We ran PBEsol+D3 on MgZn₂O₃ (magnesium zinc oxide) (No. 119) and found that its average volume per atom is 11.8 A^3/atom. When CdNSe₃ (No. 148) is calculated with rVV10, the average volume per atom is 22.0 A^3/atom. We ran DFT-r2SCAN on Zr8ON4 (P-4m2) and found that its average volume per atom is 14.9 A^3/atom. We ran revPBE on andradite garnet Ca₃Fe₂Si₃O₁₂ and found that its average volume per atom is 11.6 A^3/atom. When it is measured, the volume is 10.97 Å³/atom (293 K, diffraction). We ran DFT-HSE06 on ZrTi5O3 (P31m) and found that its average volume per atom is 12.6 A^3/atom. When Sc₆In₂O (scandium indium oxide) (No. 164) is calculated with DFT-r2SCAN, the average volume per atom is 20.1 A^3/atom. When CdInSbSe (R3m) is calculated with r2SCAN+rVV10, the average volume per atom is 31.7 A^3/atom. We ran DFT-PBEsol on Be₂Zn₃S₄Se (No. 119) and found that its average volume per atom is 17.7 A^3/atom. When ZrAgSi2 (P4/nmm) is calculated with OFR2, the average volume per atom is 16.8 A^3/atom. When intermetallic CuAu₆ (No. 166) is calculated with DFT-r2SCAN, the average volume per atom is 16.9 A^3/atom. When intermetallic Cu₄NiAl₅ (No. 123) is calculated with PET-OMat-S (machine-learned potential), the average volume per atom is 12.9 A^3/atom. When C15 MgZn2 (Fd-3m) is calculated with DFT-r2SCAN, the average volume per atom is 16.0 A^3/atom. Experiment gives MgZn2 (P63/mmc) a volume of 16.23 Å³/atom (diffraction). When CsPdHBr₆ (No. 2) is calculated with r2SCAN+rVV10, the average volume per atom is 30.6 A^3/atom. We ran DFT-r2SCAN on chalcopyrite CGSe (No. 122) and found that its average volume per atom is 21.8 A^3/atom. Measurements on it find a volume of 21.76 Å³/atom (293 K, diffraction). When Fr3RbF4 (Cmmm) is calculated with DFT-r2SCAN, the average volume per atom is 27.6 A^3/atom. We ran r2SCAN+D4 on C₄H₁₀N₁₂O₈ (No. 15) (P = 6 GPa) and found that its average volume per atom is 8.0 A^3/atom. Experiment gives C4H10N12O8 (C2/c) at ambient pressure a volume of 10.27 Å³/atom (296 K, diffraction). When intermetallic Hf₅Al₄ (No. 193) is calculated with DFT-r2SCAN, the average volume per atom is 19.1 A^3/atom. We ran r2SCAN+rVV10 on Cr₂SiBi (No. 2) and found that its average volume per atom is 18.5 A^3/atom. We ran AM05 on K₃Ta₂AsSe₁₁ (No. 9) and found that its average volume per atom is 28.9 A^3/atom. Experiment gives it a volume of 27.78 Å³/atom (diffraction). We ran DFT-r2SCAN on V₆FeSi (vanadium iron silicide) (No. 200) and found that its average volume per atom is 12.6 A^3/atom. When ordered MgTe₀.₂Se₀.₈ (No. 71) is calculated with DFT-PBEsol, the average volume per atom is 21.3 A^3/atom. We ran r2SCAN+rVV10 on BiSbTe₂S (No. 160) and found that its average volume per atom is 30.9 A^3/atom. When PbHg₄S₅ (lead mercury sulfide) (No. 139) is calculated with PET-OMat-S (machine-learned potential), the average volume per atom is 22.8 A^3/atom. We ran DFT-PBEsol on HfVSb (I4/mmm) (+0.5% biaxial strain in the (110) plane) and found that its average volume per atom is 18.9 A^3/atom.